DFT results

- Be$_4$B$_6$O$_{12}$S in I$\bar{4}$3m: DFT-HSE06 calculated minimum direct band gap 9.09 eV, calculated band gap in the presence of spin-orbit coupling 9.07 eV
- AgY$_6$Te$_5$ in C2/m: r²SCAN+rVV10 (remark: metallic, and in good metals electrons carry most of the heat) bulk-to-shear modulus ratio 1.78, longitudinal acoustic velocity 4.13 km s⁻¹, S-wave velocity V$_S$ 2.34 km s⁻¹, average sound velocity 2.60 km s⁻¹, T$_D$ 253 K, κ$_{ph}$,min 0.52 W/m·K
- YTi4N5 in Immm, (001) surface: DFT-r2SCAN specific surface energy 1.38 J/m^2
- InBa$_2$Te$_4$ in P$\bar{1}$: r²SCAN+rVV10 barycentre of the filled part of the Te 5s band referenced to the valence band edge E$_v$ -10.22 eV, electron occupation of the 5p subshell per tellurium atom 4.9, barycentre of the filled part of the Te 5p band referenced to the valence band edge E$_v$ -1.69 eV
- Rb4MnSbCl12 in P4/mmm: r²SCAN+U+rVV10 maximum sphere-projected spin moment 3.76 μB
- Li$_2$CaSiSTe$_3$ in Cm: DFT-PBEsol hole eff. mass (directional harmonic avg.) 0.479 m_e, Hill shear modulus 14.01 GPa, modulus of elasticity (Hill average) 35.24 GPa, ν (Hill average) 0.258, polycrystalline longitudinal elastic wave velocity v$_l$ 3.234 km s⁻¹
- ordered Mg$_{0.5}$Zn$_{0.5}$O in I$\bar{4}$2d, 300 K: DFT-r2SCAN frequency at 50% cumulative lattice thermal conductivity for 100 nm grains 99 cm⁻¹, frequency at 90% cumulative lattice thermal conductivity for 100 nm grains 239 cm⁻¹
- GaInSr$_3$ in Cmcm: DFT-r2SCAN net magnetization 0.00 μB/atom
- SnHf$_2$C MAX phase: BEEF-vdW orientation-averaged shear modulus G 86.9 GPa, aggregate Young's modulus 216 GPa, Poisson's ratio of a randomly oriented polycrystal 0.242, elastic constant C$_{11}$ 242 GPa, elastic constant C$_{12}$ 62.4 GPa, elastic constant C$_{13}$ 101 GPa; vs experiment: Young's modulus 237 GPa
- In$_9$Rh$_2$ in P2$_1$/c: DFT-r2SCAN mean Bader basin volume V$_{Bader}$ of Rh 20.5 Å^3, mean Bader basin volume V$_{Bader}$ of In 22.2 Å^3
- Nb$_2$Ta$_2$AgLi$_3$O$_{12}$ in Pn$\bar{3}$: DFT-HSE06 calculated minimum direct band gap 3.66 eV, calculated band gap in the presence of spin-orbit coupling 3.56 eV, crystal density 6.65 g/cc, decomposition energy ΔE$_d$ (compound minus competing phases) 37 meV per atom
- antifluorite Mg2Ge in Fm-3m: the relaxation of a second structure type (r²SCAN) calculated Kohn–Sham gap change on transformation to the rutile phase -0.44 eV, volume difference of the rutile phase relative to the original structure 15.4 %